AgCd2AlTe4 [I-42m], at 6 GPa; r2SCAN meta-GGA (remark: without LO-TO splitting); highest phonon wavenumber at q = 0 (without LO–TO splitting) 344 cm⁻¹
KMnF$_3$ [Pnma]; r2SCAN+U (remark: without LO-TO splitting); highest phonon wavenumber at q = 0 (without LO–TO splitting) 500 cm⁻¹
KCuTe [P63/mmc]; r2SCAN+rVV10 (remark: without LO-TO splitting); highest phonon wavenumber at q = 0 (without LO–TO splitting) 183 cm⁻¹
PbMo2O5(SeO3)2 [P-1]; r2SCAN+rVV10 (remark: without LO-TO splitting); highest phonon wavenumber at q = 0 (without LO–TO splitting) 980 cm⁻¹
Ca$_5$MgSe$_6$ [C2/m]; r2SCAN+rVV10 (remark: without LO-TO splitting); highest phonon wavenumber at q = 0 (without LO–TO splitting) 269 cm⁻¹
VMnIrAu [Pmmm]; DFT (PBEsol) (remark: doubtful; without LO-TO splitting); highest phonon wavenumber at q = 0 (without LO–TO splitting) 237 cm⁻¹
Pt2NiCu3 [C2/m]; PET-OMat-S (machine-learned potential) (remark: without LO-TO splitting); highest phonon wavenumber at q = 0 (without LO–TO splitting) 247 cm⁻¹
NbPd$_2$Al [P4/mmm], at 4 GPa; HISS (remark: without LO-TO splitting); highest phonon wavenumber at q = 0 (without LO–TO splitting) 321 cm⁻¹
Al3AsSb2 [P-3m1]; PET-MAD-S 1.6 (machine-learned potential) (remark: without LO-TO splitting); highest phonon wavenumber at q = 0 (without LO–TO splitting) 270 cm⁻¹
NaAlH$_4$ [Cmcm], constrained to the NaGaH$_4$ lattice; GAM (remark: without LO-TO splitting); highest phonon wavenumber at q = 0 (without LO–TO splitting) 1813 cm⁻¹ [measured: unstrained NaAlH4 (I41/a): highest zone-centre phonon = 1762 cm⁻¹ (Raman)]
Be3Hg2ZnS6 [P3m1]; DFT (PBEsol) (remark: without LO-TO splitting); highest phonon wavenumber at q = 0 (without LO–TO splitting) 635 cm⁻¹
ZrB2C [R-3m]; r2SCAN meta-GGA (remark: without LO-TO splitting); highest phonon wavenumber at q = 0 (without LO–TO splitting) 1355 cm⁻¹